We ran r2SCAN meta-GGA on Al4AuMgGe2 (R-3m) and found that its modulus of rigidity is 40.0 GPa, its elastic modulus is 102 GPa, its Poisson ratio is 0.28, its density ρ is 5.14 g/cc, its bulk modulus is 77.5 GPa and its elastic anisotropy (universal index) is 0.52. We ran r2SCAN meta-GGA on Cu2F5 (C2/c) and found that its m_e* is 1.70 mₑ. When a Nb_Hf center in pyrochlore lanthanum hafnium oxide is calculated with r²SCAN with HSE06 band edges (remark: further charges may be stable), the no. of unpaired electrons for defect charge +1 is 0.00, the no. of unpaired electrons for defect charge 0 is 1 and the no. of unpaired electrons for defect charge -2 is 1. We ran r²SCAN+U on SrMoB2O6 (R-3) and found that its m_e* is 2.80 mₑ. We ran r2SCAN meta-GGA on Sn2Ni2La3 (Immm) and found that its formation energy is -0.60 eV per atom. When aluminum thiophosphate (AlPS4) (I222) is calculated with r²SCAN+rVV10, the cell volume per atom is 24.4 Å^3/atom. As measured, AlPS4 (P222) has a volume of 23.99 Å³/atom (diffraction). When MnCoGe (Pnma) is calculated with r2SCAN meta-GGA, the spontaneous magnetization is 1.20 T and the spin polarization at E_F is 85 %. Experimentally, MnCoGe (Pnma) has a saturation moment per atom of 1.29 μB (TiNiSi type). When a random mixed crystal of Ag0.746Ir0.254 (Fm-3m) is calculated with r2SCAN meta-GGA, the formation energy is 0.26 eV per atom. We ran DFT (PBEsol) on dicobalt nitride (Co2N) (Pnnm) (+0.8% biaxial strain in the (001) plane) and found that its lowest Γ-point phonon frequency excluding acoustic modes (imaginary reported as negative) is 104.8 cm^-1. We ran DFT (PBEsol) on GaVF3 (Pm-3m) and found that its formation energy is -1.99 eV per atom. We ran r²SCAN+rVV10 on BaSr2MnSe4 (Cmcm) and found that its energy above hull (E_hull) is 39 meV atom⁻¹, its cohesive energy per atom is 4.55 eV per atom and its density ρ is 4.73 g/cc. When OsPS (P2_1/c) is calculated with r2SCAN meta-GGA, the energy above hull (E_hull) is 74 meV atom⁻¹, the cohesive energy per atom is 5.39 eV per atom, the density ρ is 9.23 g/cc and the formation enthalpy with spin-orbit coupling is -0.552 eV per atom. In the lab, OsPS (P21/c) shows a density of 9.24 g/cm³ (arsenopyrite type, 298 K, X-ray density). We ran r²SCAN+D3(BJ) on a freestanding sheet of Pt2SnV2Se10 (Cm) (1 layer) and found that its formation energy is -0.48 eV per atom. When Zr8Ga2C3N3 (P-3m1) is calculated with r2SCAN meta-GGA, the real part ε_1 of the complex permittivity for 633 nm light is -2.1 and the optical dielectric constant (imaginary part, 633 nm) is 23. We ran r²SCAN+rVV10 on Ca6MnP5 (P63/mcm) and found that its spontaneous magnetization is 0.14 T and its spin polarization at E_F is 100 %. We ran r2SCAN meta-GGA on Sc6MgAg5 (Immm) and found that its C44 is 45.1 GPa, its C55 is 19.2 GPa and its C66 is 49.7 GPa. We ran r2SCAN meta-GGA on Cu3Ba2O4F2 (I4/mmm) and found that its ⟨ω_ph⟩ is 246 cm^-1, its Debye temperature from the mean phonon frequency is 472 K, its largest phonon band gap is 0 cm^-1, its vibrational zero-point energy is 45.8 meV atom⁻¹ and its constant-volume specific heat (Cv, 298 K) is 0.417 J/g·K. When a N_Al center in Al17O21N3 (P1) (site 1a at 0.74 0.37 0.51) is calculated with r²SCAN with HSE06 band edges (remark: further charges may be stable), the no. of unpaired electrons for defect charge +1 is 1, the no. of unpaired electrons for defect charge 0 is 0.00, the no. of unpaired electrons for defect charge -1 is 1, the no. of unpaired electrons for defect charge -2 is 2, the no. of unpaired electrons for defect charge -3 is 1 and the no. of unpaired electrons for defect charge -4 is 0.00. We ran r2SCAN meta-GGA on magnesium tungsten oxide (MgWO4) (P-1) and found that its ε_inf is 2.62, its lowest optical phonon frequency ω_opt(Γ) is 51 cm^-1 and its maximum phonon frequency ω_max at Γ (with NAC) is 1020 cm^-1. We ran OFR2 on a Cu_In center in β-indium monoselenide (1 in 16) and found that its theoretical energy gap between occupied and unoccupied states is 0.148 eV. When Sc3As2Te (P6_3/mmc) is calculated with PBEsol + spin-orbit coupling, the TCR at 300 K is 0.38 % per K, the volume resistivity at 77 K is 2.3 μΩ-cm, the resistivity of a 8 nm nanowire along the most favorable of the three axes at 300 K is 28 μΩ-cm, the current-weighted average electron MFP ⟨ℓ⟩ at 300 K is 14 nm, the τ_Drude (300 K) is 27 fs and the electronic thermal conductivity from the Wiedemann–Franz law at 300 K is 36 W/mK. We ran r2SCAN meta-GGA on V5TaC4 (C2/m) and found that its C44 is 156 GPa, its C55 is 57.3 GPa, its C66 is 133 GPa, its C15 is -25.7 GPa, its C25 is 3.1 GPa and its C35 is -5.6 GPa. When NbCo2Sr3O9 (C2) is calculated with r²SCAN+U, the C46 is -16.7 GPa. We ran r²SCAN+rVV10 on C3H5N3O5Sr (Ima2) and found that its energy above hull (E_hull) is 31 meV atom⁻¹, its cohesive energy per atom is 5.00 eV per atom and its density ρ is 2.72 g/cc. When Ca(AsF6)2 (P-4m2) is calculated with r²SCAN and r²SCAN+rVV10, the largest electronic linear electro-optic coefficient r^el is 0.39 pm/V. When CdCu2GeTe2Se2 (C2) is calculated with HSE06 + spin-orbit coupling, the undoped electrical conductivity over relaxation time along the best-conducting direction at 600 K is 0.0033 ×10¹⁸ per Ω m s, the undoped electrical conductivity over relaxation time along the best-conducting direction at 900 K is 0.061 ×10¹⁸ per Ω m s, the σ/τ (no doping, second principal direction, T = 600 K) is 0.0031 ×10¹⁸ per Ω m s, the σ/τ (no doping, second principal direction, T = 900 K) is 0.059 ×10¹⁸ per Ω m s, the smallest principal value of intrinsic σ/τ at 600 K is 0.0030 ×10¹⁸ per Ω m s and the smallest principal value of intrinsic σ/τ at 900 K is 0.057 ×10¹⁸ per Ω m s. When Fe4TaTi (P-3m1) is calculated with r2SCAN meta-GGA, the size of the spin moment per titanium atom with spin-orbit interaction included is 0.97 Bohr magnetons, the size of the spin moment per tantalum atom with spin-orbit interaction included is 0.31 Bohr magnetons, the size of the spin moment per iron atom with spin-orbit interaction included is 2.50 Bohr magnetons and the net spin magnetic moment including spin–orbit interaction is 7.75 μB per formula unit. When Mg4RbAsP2 (P4/mmm) is calculated with r²SCAN+rVV10 shifted to the HSE06 gap, the long-wavelength limit of the optical refractive index n_∞ is 2.54, the ε_inf is 6.46, the real refractive index (589 nm) is 2.80, the birefringence in the long-wavelength limit is 0.035, the refractive-index anisotropy at 589 nm is 0.056 and the photon energy hν at the 1 per micron onset of direct absorption is 2.37 eV. When Heusler ScPd2Al (Fm-3m) is calculated with r2SCAN meta-GGA, the ħΩ_p is 5.9 eV, the Fermi velocity v_F (rms) is 0.68 ×10⁶ m/s, the logarithmic average phonon frequency ω_log is 9.7 meV, the λ-weighted rms phonon frequency √⟨ω²⟩ is 14 meV, the λ⟨ω²⟩ is 100 meV² and the energy below which phonons contribute 50% of the EPC constant λ is 9.8 meV. We ran r²SCAN+rVV10 on ZrSnBi (P4/nmm) and found that its Im ε_inter at ħω = 0.5 eV is 21, its Im ε_inter at ħω = 0.75 eV is 20, its Im ε_inter at ħω = 1 eV is 16, its Im ε_inter at ħω = 1.25 eV is 16, its Im ε_inter at ħω = 1.5 eV is 16 and its Im ε_inter at ħω = 2 eV is 21. When Ru2YGe2B (P4/mmm) is calculated with r2SCAN meta-GGA, the Drude plasma energy ħΩ_p is 4.33 eV, the v_F,rms is 5.23 ×10⁵ m/s, the resistivity–mean free path product (ρλ) is 14.7 ×10⁻¹⁶ Ω m², the lowest plasma frequency ω_p is 3.70 eV, the Drude plasma energy (maximum over directions) is 5.37 eV and the resistivity–mean free path product along the best axis is 10.3 ×10⁻¹⁶ Ω m². When electrons in Ca4SiN4 (P21/c) is calculated with HSE06 + spin-orbit coupling, the Seebeck coefficient at 600 K and a carrier concentration of 1e+18 cm⁻³ is -500 μV K⁻¹, the Seebeck coefficient at 600 K and a carrier concentration of 1e+19 cm⁻³ is -305 μV K⁻¹ and the Seebeck coefficient at 600 K and a carrier concentration of 1e+20 cm⁻³ is -132 μV K⁻¹.